Computed values

Calculations on NpNiRa2O6 (space group Fm-3m) with r²SCAN+U yield a volume per atom of 14.9 Å³ per atom.
Calculations on Sr4Ni3P (space group Pmm2) with DFT (PBEsol) yield a volume per atom of 24.8 Å³ per atom.
Measurements on EuF2 (Fm-3m) find a volume of 16.23 Å³/atom (diffraction). With DFT-LDA, we obtain for cubic europium(II) fluoride a volume per atom of 15.1 Å³ per atom.
With DFT (r2SCAN), we obtain for Cs2Tl3OsO6 (space group C2/m) a volume per atom of 20.5 Å³ per atom.
With MACE-MPA-0 (machine-learned potential), we obtain for C6H28N6S6Si2 (space group P-1) a volume per atom of 11.3 Å³ per atom.
Calculations on GaScTe3 (space group Cmc2_1) with rev-vdW-DF2 yield a volume per atom of 31.0 Å³ per atom.
With r²SCAN+rVV10, we obtain for RbCeNiS3 (space group Cmcm) a volume per atom of 24.7 Å³ per atom.
Calculations on Co3FeSc2 (space group R-3m) ((0001)-plane biaxial strain: +1.6%) with MACE-MPA-0 (machine-learned potential) yield a volume per atom of 14.1 Å³ per atom.
Calculations on PtCo4Mo (space group F-43m) ((001)-plane biaxial strain: +2%) with DFT (PBEsol) yield a volume per atom of 11.9 Å³ per atom.
Calculations on RbCsGeSe3 (space group C2/m) with r²SCAN+rVV10 yield a volume per atom of 35.2 Å³ per atom.
With DFT (r2SCAN), we obtain for CdRh (space group Pm-3m) a volume per atom of 16.3 Å³ per atom.
Calculations on Al3P2As (space group P-4m2) (at 2 GPa) with DFT (r2SCAN) yield a volume per atom of 20.8 Å³ per atom.